Calculated properties

We ran DFT (r2SCAN) on BaLaZn4 [P6/mmm] and found that its unscreened plasma energy of the conduction electrons is 3.63 eV, its unscreened plasma energy (minimum over polarisation directions) is 1.77 eV, its lowest plasmon energy is 11.23 eV, its −ε_1/ε_2 at 633 nm is 0.40, its α_s (opaque sample) is 40 % and its luminous transmittance T_lum for a 10 nm thin film is 33 %.

We ran DFT (r2SCAN) on orthorhombic Nb₃V₃B₄ (niobium vanadium boride) [Amm2, orthorhombic] and found that its unscreened plasma energy of the conduction electrons is 4.08 eV, its unscreened plasma energy (minimum over polarisation directions) is 3.75 eV, its lowest plasmon energy is 22.54 eV, its α_s (opaque sample) is 42 %, its luminous transmittance T_lum for a 10 nm thin film is 20 % and its bandwidth of hyperbolic dispersion is 0.00 eV.

When monoclinic intermetallic Sr₃CuAg [C2/m, monoclinic] is calculated with DFT (r2SCAN), the unscreened plasma energy of the conduction electrons is 2.69 eV, the unscreened plasma energy (minimum over polarisation directions) is 2.21 eV, the lowest plasmon energy is 8.10 eV, the −ε_1/ε_2 at 633 nm is 0.98, the α_s (opaque sample) is 33 % and the luminous transmittance T_lum for a 10 nm thin film is 52 %.

We ran DFT (r2SCAN) on LaNi6As4 [P-6m2] and found that its unscreened plasma energy of the conduction electrons is 3.25 eV, its unscreened plasma energy (minimum over polarisation directions) is 2.81 eV, its lowest plasmon energy is 17.29 eV, its α_s (opaque sample) is 46 %, its luminous transmittance T_lum for a 10 nm thin film is 30 % and its bandwidth of hyperbolic dispersion is 0.00 eV.

When Pd8GeBi2 [C2/m] is calculated with DFT (r2SCAN), the unscreened plasma energy of the conduction electrons is 3.99 eV, the unscreened plasma energy (minimum over polarisation directions) is 3.37 eV, the −ε_1/ε_2 at 633 nm is 0.32, the α_s (opaque sample) is 37 %, the luminous transmittance T_lum for a 10 nm thin film is 27 % and the bandwidth of hyperbolic dispersion is 0.00 eV.

We ran DFT (r2SCAN) on Y2RhPt [Pmc21] and found that its unscreened plasma energy of the conduction electrons is 3.25 eV, its unscreened plasma energy (minimum over polarisation directions) is 3.07 eV, its lowest plasmon energy is 11.47 eV, its −ε_1/ε_2 at 633 nm is 0.01, its α_s (opaque sample) is 44 % and its luminous transmittance T_lum for a 10 nm thin film is 25 %.

When monoclinic intermetallic Sr₂Pt₂Ga₃Sn [Cm, monoclinic] is calculated with DFT (r2SCAN), the unscreened plasma energy of the conduction electrons is 4.19 eV, the unscreened plasma energy (minimum over polarisation directions) is 3.54 eV, the lowest plasmon energy is 12.93 eV, the −ε_1/ε_2 at 633 nm is 0.36, the α_s (opaque sample) is 42 % and the luminous transmittance T_lum for a 10 nm thin film is 37 %.

When tetragonal intermetallic PtCu₄Au₅ [P4/mmm, tetragonal] is calculated with DFT (r2SCAN), the unscreened plasma energy of the conduction electrons is 7.32 eV, the unscreened plasma energy (minimum over polarisation directions) is 6.93 eV, the −ε_1/ε_2 at 633 nm is 0.96, the α_s (opaque sample) is 25 %, the luminous transmittance T_lum for a 10 nm thin film is 36 % and the bandwidth of hyperbolic dispersion is 0.00 eV.

When Zr3GeC [Cmcm] is calculated with DFT (r2SCAN), the unscreened plasma energy of the conduction electrons is 3.81 eV, the unscreened plasma energy (minimum over polarisation directions) is 2.97 eV, the lowest plasmon energy is 17.98 eV, the α_s (opaque sample) is 51 %, the luminous transmittance T_lum for a 10 nm thin film is 29 % and the bandwidth of hyperbolic dispersion is 0.00 eV.

We ran r²SCAN+rVV10 on monoclinic IrLa₆Se₃S₂ [C2/m, monoclinic] and found that its unscreened plasma energy of the conduction electrons is 2.36 eV, its unscreened plasma energy (minimum over polarisation directions) is 1.98 eV, its lowest plasmon energy is 11.73 eV, its α_s (opaque sample) is 56 %, its luminous transmittance T_lum for a 10 nm thin film is 72 % and its bandwidth of hyperbolic dispersion is 0.00 eV.

We ran r²SCAN+rVV10 on tetragonal Y₅CTe₄ [I4, tetragonal] and found that its unscreened plasma energy of the conduction electrons is 3.35 eV, its unscreened plasma energy (minimum over polarisation directions) is 3.02 eV, its lowest plasmon energy is 15.53 eV, its α_s (opaque sample) is 65 %, its luminous transmittance T_lum for a 10 nm thin film is 66 % and its bandwidth of hyperbolic dispersion is 0.00 eV.

We ran DFT (r2SCAN) on tetragonal Nb₅Ru₄Si₄ (niobium ruthenium silicide) [I4/m, tetragonal] and found that its unscreened plasma energy of the conduction electrons is 3.35 eV, its unscreened plasma energy (minimum over polarisation directions) is 3.17 eV, its lowest plasmon energy is 21.43 eV, its α_s (opaque sample) is 40 %, its luminous transmittance T_lum for a 10 nm thin film is 15 % and its bandwidth of hyperbolic dispersion is 0.00 eV.

When tetragonal Mg₂Ir₅SnSi₂ (magnesium iridium tin silicide) [P4/mbm, tetragonal] is calculated with DFT (r2SCAN), the unscreened plasma energy of the conduction electrons is 4.31 eV, the unscreened plasma energy (minimum over polarisation directions) is 2.93 eV, the lowest plasmon energy is 19.96 eV, the −ε_1/ε_2 at 633 nm is 0.27 and the α_s (opaque sample) is 41 %.

We ran DFT (r2SCAN) on cubic Al₃Ge (aluminum germanide) [Pm3̄m, cubic] and found that its unscreened plasma energy of the conduction electrons is 12.52 eV, its lowest plasmon energy is 16.53 eV, its −ε_1/ε_2 at 633 nm is 2.9, its α_s (opaque sample) is 9 %, its luminous transmittance T_lum for a 10 nm thin film is 7 % and its average interband dielectric loss factor ε″ over the 800–2500 nm band is 58.

We ran DFT (r2SCAN) on tetragonal Ru₂Zn₂P (ruthenium zinc phosphide) [P4/mbm, tetragonal] and found that its unscreened plasma energy of the conduction electrons is 4.01 eV, its unscreened plasma energy (minimum over polarisation directions) is 2.47 eV, its lowest plasmon energy is 16.41 eV, its α_s (opaque sample) is 48 %, its luminous transmittance T_lum for a 10 nm thin film is 26 % and its bandwidth of hyperbolic dispersion is 1.12 eV.

We ran DFT (r2SCAN) on tetragonal SrMgRu₂Ge₂ (strontium magnesium ruthenium germanide) [P4mm, tetragonal] and found that its unscreened plasma energy of the conduction electrons is 2.13 eV, its unscreened plasma energy (minimum over polarisation directions) is 0.88 eV, its lowest plasmon energy is 15.58 eV, its α_s (opaque sample) is 54 %, its luminous transmittance T_lum for a 10 nm thin film is 31 % and its bandwidth of hyperbolic dispersion is 0.04 eV.

When orthorhombic intermetallic Pd₅Zn₃ [Cmmm, orthorhombic] is calculated with DFT (r2SCAN), the unscreened plasma energy of the conduction electrons is 5.51 eV, the unscreened plasma energy (minimum over polarisation directions) is 5.01 eV, the −ε_1/ε_2 at 633 nm is 0.41, the α_s (opaque sample) is 36 %, the luminous transmittance T_lum for a 10 nm thin film is 26 % and the bandwidth of hyperbolic dispersion is 0.00 eV.

When trigonal PdTeS [P3m1, trigonal] is calculated with r²SCAN+rVV10, the unscreened plasma energy of the conduction electrons is 4.41 eV, the unscreened plasma energy (minimum over polarisation directions) is 4.09 eV, the lowest plasmon energy is 19.77 eV, the −ε_1/ε_2 at 633 nm is 0.57, the α_s (opaque sample) is 30 % and the luminous transmittance T_lum for a 10 nm thin film is 16 %.

When orthorhombic intermetallic ScMg₂Zr₄ [Cmmm, orthorhombic] is calculated with DFT (r2SCAN), the unscreened plasma energy of the conduction electrons is 3.12 eV, the unscreened plasma energy (minimum over polarisation directions) is 2.33 eV, the lowest plasmon energy is 14.02 eV, the −ε_1/ε_2 at 633 nm is 0.29, the α_s (opaque sample) is 35 % and the luminous transmittance T_lum for a 10 nm thin film is 22 %.

We ran DFT (r2SCAN) on monoclinic intermetallic Zn₃Ga₇ [C2/m, monoclinic] and found that its unscreened plasma energy of the conduction electrons is 10.67 eV, its unscreened plasma energy (minimum over polarisation directions) is 10.34 eV, its lowest plasmon energy is 13.63 eV, its −ε_1/ε_2 at 633 nm is 3.1, its α_s (opaque sample) is 8 % and its luminous transmittance T_lum for a 10 nm thin film is 9 %.

We ran DFT (r2SCAN) on monoclinic Zr₃Cu₂Si₄ (zirconium copper silicide) [C2/m, monoclinic] and found that its unscreened plasma energy of the conduction electrons is 2.73 eV, its unscreened plasma energy (minimum over polarisation directions) is 2.50 eV, its lowest plasmon energy is 17.75 eV, its α_s (opaque sample) is 45 %, its luminous transmittance T_lum for a 10 nm thin film is 22 % and its bandwidth of hyperbolic dispersion is 0.00 eV.

We ran r²SCAN+rVV10 on trigonal Ba₂YS₃ (barium yttrium sulfide) [P3̄m1, trigonal] and found that its unscreened plasma energy of the conduction electrons is 3.12 eV, its unscreened plasma energy (minimum over polarisation directions) is 1.87 eV, its lowest plasmon energy is 1.67 eV, its interband threshold energy E_ib is 0.33 eV, its extent of the optically clear region above the plasmon energy is 1.68 eV and its α_s (opaque sample) is 62 %.

When monoclinic intermetallic YZn₁₁Al [C2/m, monoclinic] is calculated with DFT (r2SCAN), the unscreened plasma energy of the conduction electrons is 5.70 eV, the unscreened plasma energy (minimum over polarisation directions) is 5.12 eV, the lowest plasmon energy is 12.62 eV, the −ε_1/ε_2 at 633 nm is 0.08, the α_s (opaque sample) is 32 % and the luminous transmittance T_lum for a 10 nm thin film is 9 %.

We ran DFT (r2SCAN) on orthorhombic intermetallic Cu₇Ag [Cmmm, orthorhombic] and found that its unscreened plasma energy of the conduction electrons is 8.91 eV, its unscreened plasma energy (minimum over polarisation directions) is 8.82 eV, its lowest plasmon energy is 9.47 eV, its −ε_1/ε_2 at 633 nm is 1.3, its α_s (opaque sample) is 19 % and its luminous transmittance T_lum for a 10 nm thin film is 41 %.

We ran DFT (r2SCAN) on tetragonal intermetallic YMgAu₂ [P4/mmm, tetragonal] and found that its unscreened plasma energy of the conduction electrons is 6.52 eV, its lowest plasmon energy is 11.74 eV, its −ε_1/ε_2 at 633 nm is 1.5, its α_s (opaque sample) is 27 %, its luminous transmittance T_lum for a 10 nm thin film is 44 % and its bandwidth of hyperbolic dispersion is 0.00 eV.

We ran r²SCAN+rVV10 on La3MgO [Cmmm] and found that its unscreened plasma energy of the conduction electrons is 2.96 eV, its unscreened plasma energy (minimum over polarisation directions) is 2.65 eV, its lowest plasmon energy is 7.97 eV, its −ε_1/ε_2 at 633 nm is 0.58, its α_s (opaque sample) is 36 % and its luminous transmittance T_lum for a 10 nm thin film is 31 %.

We ran DFT (r2SCAN) on hexagonal intermetallic Y₃Ir₂PtSn₃ [P6̄2m, hexagonal] and found that its unscreened plasma energy of the conduction electrons is 3.69 eV, its unscreened plasma energy (minimum over polarisation directions) is 2.65 eV, its lowest plasmon energy is 14.44 eV, its α_s (opaque sample) is 49 %, its luminous transmittance T_lum for a 10 nm thin film is 27 % and its bandwidth of hyperbolic dispersion is 0.00 eV.

When hexagonal Rh₃Sc₃GeAs₂ [P6̄2m, hexagonal] is calculated with DFT (r2SCAN), the unscreened plasma energy of the conduction electrons is 3.69 eV, the unscreened plasma energy (minimum over polarisation directions) is 2.57 eV, the lowest plasmon energy is 18.06 eV, the α_s (opaque sample) is 51 %, the luminous transmittance T_lum for a 10 nm thin film is 28 % and the bandwidth of hyperbolic dispersion is 0.25 eV.

We ran DFT (r2SCAN) on hexagonal V₄SiC₂S [P6̄m2, hexagonal] and found that its unscreened plasma energy of the conduction electrons is 3.85 eV, its unscreened plasma energy (minimum over polarisation directions) is 3.51 eV, its lowest plasmon energy is 22.73 eV, its −ε_1/ε_2 at 633 nm is 0.22, its α_s (opaque sample) is 41 % and its luminous transmittance T_lum for a 10 nm thin film is 28 %.

We ran DFT (r2SCAN) on monoclinic intermetallic Ca₂ZnAl₃ [Cm, monoclinic] and found that its unscreened plasma energy of the conduction electrons is 3.72 eV, its unscreened plasma energy (minimum over polarisation directions) is 3.31 eV, its lowest plasmon energy is 12.64 eV, its α_s (opaque sample) is 42 %, its luminous transmittance T_lum for a 10 nm thin film is 17 % and its bandwidth of hyperbolic dispersion is 0.00 eV.

We ran DFT (r2SCAN) on orthorhombic NiSi (nickel silicide) [Pmmn, orthorhombic] and found that its unscreened plasma energy of the conduction electrons is 5.11 eV, its unscreened plasma energy (minimum over polarisation directions) is 4.85 eV, its lowest plasmon energy is 21.47 eV, its α_s (opaque sample) is 46 %, its luminous transmittance T_lum for a 10 nm thin film is 23 % and its bandwidth of hyperbolic dispersion is 0.00 eV. Experiment gives NiSi (Pnma) a plasma energy of 3.8 eV (Drude fit to optical constants).

We ran DFT (r2SCAN) on tetragonal intermetallic SrCa₁₄Mg [P4/mmm, tetragonal] and found that its unscreened plasma energy of the conduction electrons is 3.11 eV, its lowest plasmon energy is 4.25 eV, its extent of the optically clear region above the plasmon energy is 0.00 eV, its −ε_1/ε_2 at 633 nm is 2.3, its α_s (opaque sample) is 23 % and its luminous transmittance T_lum for a 10 nm thin film is 64 %.